MS2 gives triclinic S2SbTl a computed least direct gap of 1.52 eV. In the lab, it shows a smallest direct gap of 1.69 eV (300 K, reflectivity).
LDA predicts that ordered Ba0.5Ca0.5F2 [I41/amd] (on the lattice of SrCaF4) has a computed band gap of 6.91 eV.
GGA-PBEsol gives Cd_Zn in a sheet of PS3Zn (1 in 6) an electron affinity of 3.70 eV.
r2SCAN with HSE06's shift predicts that amorphous silicon boron oxynitride (Si0.91B0.09O0.467N0.992) (remark: a learned potential made the glass) has a computed Tauc gap of 4.885 eV and a refractive index at 633 nm of 1.880.
r²SCAN predicts that NiOs3Y2 [R-3m] has a states at Fermi level with spin-orbit coupling of 0.48 per eV per atom and a cohesive energy with spin-orbit coupling of 6.39 eV/atom.
r²SCAN gives ClO8PaS2 [P-3m1] a computed least direct gap with spin-orbit coupling of 2.02 eV.
r2SCAN+rVV10 with HSE06 band edges predicts that a PdS2(001)/Ca3Ti2O7(100) heterostructure has a valence offset (film less substrate) of 0.587 eV and a conduction offset (film less substrate) of -2.54 eV.
HSE predicts that GaSr3 [P4/mmm] has a density of states within about 0.2 eV of the Fermi level of 0.604 states/eV per atom, a shear modulus (Hill average) of 11.63 GPa, a Young's modulus (Hill average) of 28.53 GPa, an elastic constant C11 of 33.65 GPa, an elastic constant C12 of 10.68 GPa and an elastic constant C13 of 11.03 GPa.
r2SCAN+U gives F6FeHg [P-1] an energy above hull of 28 meV/atom, a density of 5.48 g/cm³ and a formation energy with spin-orbit coupling of -1.929 eV/atom.
r²SCAN gives NaHgGe [P21/c] a shear modulus of 16 GPa and a Young's modulus of 41 GPa.
r²SCAN predicts that Cu4MnPt [C2/m] has a states at Fermi level with spin-orbit coupling of 0.35 per eV per atom and a cohesive energy with spin-orbit coupling of 4.14 eV/atom.
HSE predicts that NdOSbZn [P4/nmm] has a undoped Seebeck coefficient with scattering by density of states (600 K) of -651 μV/K and a undoped Seebeck coefficient with scattering by density of states (900 K) of -414 μV/K.
r²SCAN gives MgZn2Se3 [Cc] a vibrational free energy (50 K) of 30 meV/atom, a vibrational free energy (100 K) of 26 meV/atom, a vibrational free energy (200 K) of 5 meV/atom, a vibrational free energy (298 K) of -26 meV/atom, a vibrational free energy (600 K) of -164 meV/atom and a vibrational free energy (1000 K) of -407 meV/atom.
r²SCAN predicts that Au2CaGa2Sc [P-3m1] has a plasma frequency of 4.74 eV, a rms Fermi velocity of 6.84 ×10⁵ m/s, a resistivity times mean free path of 16.1 ×10⁻¹⁶ Ω m², a lowest plasma frequency of 4.41 eV, a highest plasma frequency of 4.89 eV and a resistivity times mean free path along best axis of 15.7 ×10⁻¹⁶ Ω m².
r2SCAN+rVV10 with HSE06 band edges predicts that a TlInSe2(110)/SrY2O4(100) heterostructure has a valence offset (film less substrate) of 1.56 eV and a conduction offset (film less substrate) of -2.79 eV.
r²SCAN gives CoPtV2 [P4/mmm] a reflectance (450 nm) of 62 %, a reflectance (550 nm) of 63 %, a reflectance (633 nm) of 62 % and a reflectance (650 nm) of 63 %.
r2SCAN+U+rVV10 gives BiCl6CrK [C2/c] a hole mass (at 3° from a) of 9.3 m_e.
r2SCAN+U predicts that BaCo4O12Sr3 [P1] has a hole mass (at 7° from a) of 5.7 m_e, a hole mass (at 8° from [011]) of 7.1 m_e and a hole mass (at 30° from [01−1]) of 13 m_e.
r2SCAN with HSE06 band edges predicts that V on Mg's site in Cu2MgSiSe2S2 [Fmm2] (remark: further charges may be stable) has an emission width at 300 K (electron capture at charge +1) of 0.30 eV.
HISS gives the (110) surface of Mg3MoN4 [C2/m] (11.2 Å film) a computed band gap of 3.15 eV.
r2SCAN with spin–orbit coupling predicts that electrons in Cu3PO4 [P-3m1] (remark: The undoped crystal's own electrons and holes change the coefficient by 10 μV/K or more up to 10¹⁸ per cm³ at 600 K and up to 10¹⁹ at 900 K, and the second set's often at heavier doping and lower temperature too. Those values hang on the gap, and on giving electrons and holes the same relaxation time. r2SCAN usually makes a gap too narrow. HSE06 gives these bands a gap of 1.96 eV) has a highest power factor over relaxation time (300 K) of 8.5 ×10¹⁰ W/(m K² s), a highest power factor over relaxation time (600 K) of 20 ×10¹⁰ W/(m K² s) and a highest power factor over relaxation time (900 K) of 29 ×10¹⁰ W/(m K² s).
r²SCAN gives In4Zn3 [P6/mmm] a unscreened plasma energy of free electrons of 8.40 eV, a lowest plasmon of 11.17 eV, a plasmonic quality −ε1/ε2 at 633 nm of 1.8, a sunlight absorbed by an opaque piece of 13 %, a daylight through a 10 nm film of 12 % and a width of hyperbolic range of 0.00 eV.
r²SCAN gives the (100) surface plane of L12 NbRu3 (outermost layer 2 Ru, subsurface NbRu) a work function of 4.54 eV.
PBE0 predicts that Sn4As3 [R-3m] has a volume of 25.6 Å³/atom. In experiments on it, the volume is 24.76 Å³/atom (diffraction).